r2SCAN+rVV10 run on PbInNa₂ in P4/mmm finished: net spin moment = 0.00 μB per atom
r2SCAN+U run on Li7Cr2O6F3 in C2/m finished: net spin moment = 0.00 μB per atom
DFT-HSE06 run on RbHS in P2₁/m finished: enthalpy of formation = -0.84 eV/atom [expt.: RbHS (R-3m): formation enthalpy = -62.4 kcal/mol (298 K)]
r2SCAN+rVV10 run on SnSbBr in P3m1 finished: enthalpy of formation = -0.28 eV/atom
r2SCAN+rVV10 run on BiTe in P-3m1 finished: calculated Eg = 0.00 eV
r2SCAN+D3(BJ) run on HfS₃ in P2₁/m, sheet, 3L finished: cleavage energy = 0.38 J/m²
DFT-r2SCAN run on VK₃O₄ in Pnma finished: calculated density = 2.77 g/cc, cohesive energy of the solid = 4.70 eV/atom
r2SCAN+D3 run on BeN₂H₄ in Ibam finished: enthalpy of formation = -0.62 eV/atom
r2SCAN+rVV10 run on ZrCs₂Cl₆ in Fm3̄m finished: volume per atom = 30.5 A^3/atom [expt.: volume = 31.31 Å³/atom (diffraction)]
vdW-DF-cx run on Sm(OH)S·H₂O in Pm finished: signed distance to the hull of all other phases (positive above) = 56 meV atom⁻¹
DFT-r2SCAN run on La2CuRuO6 in P-1 finished: net spin moment = 0.20 μB per atom
r2SCAN+rVV10 run on MgCrO₄·5H₂O in P1̄ finished: calculated Eg = 3.34 eV
r2SCAN+rVV10 run on SnRbBr₃ in R3c finished: lowest optical phonon frequency ω_opt(Γ) = 26 cm⁻¹, wavenumber of the highest vibrational mode at the Brillouin zone center with TO–LO splitting = 177 cm⁻¹, average polar-mode frequency ⟨ω⟩ = 52 cm⁻¹
DFT-r2SCAN run on Ni₂CaB₂N in I4/mmm finished: calculated density = 5.12 g/cc, signed distance to the hull of all other phases (positive above) = 26 meV atom⁻¹, cohesive energy of the solid = 5.50 eV/atom, D(EF) = 0.44 per eV per atom
DFT-PBE run on VCeO₄ in I4₁/amd finished: calculated density = 4.81 g/cc, cohesive energy of the solid = 6.69 eV/atom, D(EF) = 0.95 per eV per atom [expt.: density = 4.76 g/cm³ (kusuite, tetragonal)]
DFT-PBEsol run on A15 Nb₃Sb finished: enthalpy of formation = -0.34 eV/atom